Table 3. Electron affinity of some elements
Element	EA (eV)
zinc (Zn)	unbound
silver (Ag)	1.30
calcium (Ca)	0.025
uranium (U)	0.31